Simulation summary

At the r2SCAN level, AgAlO2 (#191) shows an atomic volume of 15.6 Å³ per atom. In experiments on AgAlO2 (P63/mmc), the volume is 11.09 Å³/atom (diffraction).
At the r2SCAN level, Tl2ErF5 (Immm) (remark: 4f levels left out) shows a distance to the convex hull of 48 meV atom⁻¹, a density ρ of 6.97 g/cm3 and a formation enthalpy with spin-orbit coupling of -3.135 eV per atom.
According to LDA, Mo4Co4SiGe3 (#215) (remark: doubtful: it includes the strain energy of another functional's geometry) has an enthalpy of formation of -0.08 eV per atom.
According to r²SCAN+rVV10, RbIBrF (#160) has a m_e* of 0.70 m₀.
According to r²SCAN+rVV10, NaTl2SbCl6 (P21/c) has a m_e* of 1.00 m₀.
At the r2SCAN level, Ca2RhPdP2 (#26) shows a R(450 nm) of 45 %, a R(550 nm) of 48 %, a R(633 nm) of 47 % and a R(650 nm) of 47 %.
At the r2SCAN level, Ni2CuGa2 (#127) shows a mean atoms-in-molecules (AIM) basin volume for Ni of 12.2 Å³, a mean atoms-in-molecules (AIM) basin volume for Cu of 13.0 Å³ and a mean atoms-in-molecules (AIM) basin volume for Ga of 12.2 Å³.
At the PET-MAD-S 1.6+D3(BJ) (machine-learned potential) level, BiAt3 (#148) shows a K_0 of 13 GPa.
According to r2SCAN, La3Y3Al22 (Cm) has an elastic constant C44 of 59.1 GPa, an elastic constant C55 of 34.3 GPa, an elastic constant C66 of 58.8 GPa, an elastic constant C15 of 8.1 GPa, an elastic constant C25 of -0.9 GPa and an elastic constant C35 of -3.1 GPa.
According to r²SCAN+U+rVV10, CuSb2Xe4F20 (I-4) has an enthalpy of formation of -1.62 eV per atom.
According to r²SCAN+rVV10, BaPd2BiSb (#11) has an interband ε_2 at 3 eV of 8.3 and an interband ε_2 at 5 eV of 7.6.
At the HSE03 level, a neutral Sb vacancy (V_Sb) in Sn3Sb2As (#139) (cell size N_atoms = 30) shows a density of states within about 0.4 eV of the Fermi energy of 0.418 states/eV per atom.
At the r²SCAN and r²SCAN+rVV10 level, Mg4Te3S (Pmm2) (remark: signs depend on the cell's orientation) shows a clamped-ion electro-optic coefficient r13 of -1.26 pm/V, a clamped-ion electro-optic coefficient r51 of -1.26 pm/V, a clamped-ion electro-optic coefficient r42 of 1.15 pm/V, a clamped-ion electro-optic coefficient r23 of 1.15 pm/V and a clamped-ion electro-optic coefficient r33 of -0.03 pm/V.
According to MACE-MPA-0 (machine-learned potential), ordered YAs0.25Sb0.75 (#65) (remark: without LO-TO splitting) has a highest Γ-point phonon frequency of 182 cm⁻¹.
According to r2SCAN, NdPO4 (P6222) (remark: 4f levels left out) has a distance to the convex hull of 35 meV atom⁻¹ and a density ρ of 4.26 g/cm3. As measured, NdPO4 (monazite, P21/c) has a density of 5.43 g/cm³ (natural mineral, calculated from cell).
According to WC, Cs5AgAs2 (#166) has a lowest zone-centre optic mode frequency (negative when imaginary) of 29.50 cm⁻¹.
At the PBEsol level, Mg3ZnSeTe3 (#8) shows a lowest zone-centre optic mode frequency (negative when imaginary) of 37.54 cm⁻¹, a mean clamped-ion dielectric constant of 6.181 and a polarization-averaged long-wavelength refractive index of 2.486.
At the r²SCAN+U+rVV10 level, Cs2CdMnBr6 (#166) shows a calculated band gap of 2.60 eV.
At the r2SCAN level, V3Si2O8(100) surface (#14) shows a surface ionisation energy of 4.90 eV.
According to r²SCAN+rVV10 with HSE06 band edges, Sr on Ag's site in Ag2Al2TeSe3 (C2) (in the growth that favours it most) has a defect formation energy E^f for a mid-gap Fermi level of 1.42 eV.
According to r²SCAN+rVV10, R-3m B13C2(0001) on R-3m Sr3P2O8(0001) (remark: this method failed a lab check: work of separation) has an ideal work of separation of 1.46 J/m2.
According to r2SCAN, MgTiRuIr (#216) has a K_0 of 198 GPa.
At the r²SCAN+rVV10 level, Bi2Sn2Te5 (#164) shows a R(450 nm) of 71 %, a R(550 nm) of 62 %, a R(633 nm) of 61 % and a R(650 nm) of 60 %.
At the r2SCAN level, Pb7GeO16 (#71) shows a κ-weighted median phonon MFP (r2SCAN, BTE, 300 K) of 20.7 nm and a four-phonon scattering rate of heat-carrying phonons normalized to their total rate at 300 K (Boltzmann equation, r2SCAN functional) of 12.0 %.
According to r2SCAN, Sc2Fe3Al (#194) has a highest spin moment in any atom-centred sphere of 2.42 μ_B and an altermagnetic stabilisation energy, min E_other − min E_AM of -228 meV per magnetic atom.
According to r2SCAN, kesterite Ag2ZnGeS4 (I-4) has a gravimetric heat capacity (T = 300 K) of 0.381 J/(g K).
According to r2SCAN, Ga5P2As3 (Imm2) has an atomic volume of 21.7 Å³ per atom.
According to r2SCAN, Cu2AgZn2Al2 (#12) has an Al 3p orbital occupancy per atom of 2.9 and an occupied Al 3p band centre relative to E_F of -4.31 eV.
According to HSE06, a neutral Al vacancy (next to 2 As and 2 P) in In2Al3PAs4 (I-4m2) (30-atom cell) has a calculated widest band gap in the vicinity of the Fermi level of 1.473 eV and a calculated ε(lowest unoccupied) − ε(highest occupied) of 0.000 eV.
At the r2SCAN level, Sc4Zn3Si (#166) shows an interband ε_2 at 3 eV of 14 and an interband ε_2 at 5 eV of 9.1.
According to r2SCAN, La4FeSn (#71) has a size of the spin moment per iron atom with spin-orbit interaction included of 2.24 μ_B and a net spin moment with SOC of 1.67 μB per formula unit.
At the PBEsol level, Sc3InAl2N6 (#164) shows an enthalpy of formation of -1.36 eV per atom.